Simulation summary

Crystal  Space group  Theory  Result  experiment
Li$_4$Zn$_4$As$_3$P  P-43m  DFT (PBEsol)  mean coefficient of linear thermal expansion at T = 300 K 15.98 ppm/°C; macroscopic Grüneisen parameter at 300 K 1.340; isobaric heat capacity at 300 K 274.0 J/(mol K); entropy at 298.15 K 340.8 J/(mol K); optical anisotropy Δn (n$_e$ − n$_o$) 0.000  -
AlIn$_3$Sb$_4$  P-43m  DFT (PBEsol)  mean coefficient of linear thermal expansion at T = 300 K 4.854 ppm/°C; macroscopic Grüneisen parameter at 300 K 0.556; isobaric heat capacity at 300 K 191.28 J/(mol K); entropy at 298.15 K 332.64 J/(mol K)  -
MgAgSb  F-43m  DFT (PBEsol)  mean coefficient of linear thermal expansion at T = 300 K 16.26 ppm/°C; macroscopic Grüneisen parameter at 300 K 1.848; isobaric heat capacity at 300 K 74.31 J/(mol K); entropy at 298.15 K 118.23 J/(mol K)  linear thermal expansion coefficient = 21 10⁻⁶/K (300 to 693 K, high-temperature powder X-ray diffraction)
defect chalcopyrite ZnIn$_2$Se$_4$  -  DFT (PBEsol)  mean coefficient of linear thermal expansion at T = 300 K 8.563 ppm/°C; macroscopic Grüneisen parameter at 300 K 0.585; isobaric heat capacity at 300 K 167.93 J/(mol K); entropy at 298.15 K 279.72 J/(mol K)  -